Computed values

CaScCF (P4/nmm) was studied in r2SCAN, where its V/N equals 14.4 Å^3/atom.

B8 BeSe was studied in HSE06, where its V/N equals 14.6 Å^3/atom.

When unstrained GaS (P63/mmc) is measured, the volume is 21.57 Å³/atom (diffraction). hexagonal GaS (uniaxial [11-20] strain of +3%) was studied in SevenNet-0+D3(BJ) (machine-learned potential), where its V/N equals 21.5 Å^3/atom.

KGaSnS₄ (I-4) (biaxially strained by +0.75% in the (001) plane) was studied in PET-MAD-S 1.6 (machine-learned potential), where its V/N equals 28.5 Å^3/atom.

CsRb₃Sr₄Sb₄ (I4mm) was studied in PBEsol, where its V/N equals 44.8 Å^3/atom.

As measured, MgCuSb (F-43m) has a volume of 19.55 Å³/atom (diffraction). half-Heusler MgCuSb (F-43m) was studied in r2SCAN, where its V/N equals 19.7 Å^3/atom.

Zr₆CuO (P-1) was studied in r2SCAN, where its V/N equals 19.2 Å^3/atom.

When CdSbS2Cl (Pnma) is measured, the volume is 23.80 Å³/atom (293 K, diffraction). CdSbS₂Cl (Pnma) was studied in r2SCAN, where its V/N equals 23.9 Å^3/atom.

KFePtO₄ (P-1) was studied in r2SCAN+U, where its V/N equals 14.5 Å^3/atom.

C18H22CuN4O8S2 (P-1) was studied in r2SCAN+rVV10, where its V/N equals 8.8 Å^3/atom.

Within r2SCAN+rVV10, NaYCd₂Te₂Se₂ (P-3m1) is found to have a V/N of 30.2 Å^3/atom.

Within r2SCAN+D4, CuIn₂AsTe₂ (I-4m2) is found to have a V/N of 29.4 Å^3/atom.

Within r2SCAN, K2Li2SeTe (P4mm) is found to have a V/N of 27.2 Å^3/atom.

PbHgTeSe (Cm) was studied in PET-MAD-S 1.6 (machine-learned potential), where its V/N equals 36.4 Å^3/atom.

Zr₃TaFe₄ (P4/mmm) was studied in r2SCAN, where its V/N equals 15.6 Å^3/atom.

Experimentally, SrCO3 (Pnma) has a volume of 12.95 Å³/atom (diffraction). Within revPBE+D3, aragonite-type SrCO₃ is found to have a V/N of 13.2 Å^3/atom.

Sr₂CaLaIr (P4/mmm) was studied in r2SCAN, where its V/N equals 40.5 Å^3/atom.

Experimentally, FeNi3 (Pm-3m) has a volume of 11.14 Å³/atom (diffraction). Within PBEsol, FeNi₃ (P4/mmm) (remark: not the ground state) is found to have a V/N of 10.6 Å^3/atom.

Within vdW-DF, LiMoCl₆ (R-3) is found to have a V/N of 23.6 Å^3/atom.

Within r2SCAN, Na₃Ca₂TaS₆ (C2/m) is found to have a V/N of 21.6 Å^3/atom.

Ti₅Fe (P4/mmm) was studied in MACE-MPA-0 (machine-learned potential), where its V/N equals 15.8 Å^3/atom.

Mg4ZnS5 (R3m) (-0.75% uniaxial strain along [11-20]) was studied in PBEsol, where its V/N equals 21.8 Å^3/atom.

Co₁₄Ni (P4₂/mnm) was studied in r2SCAN, where its V/N equals 10.9 Å^3/atom.

CaGe (Cmcm) was studied in r2SCAN, where its V/N equals 24.6 Å^3/atom.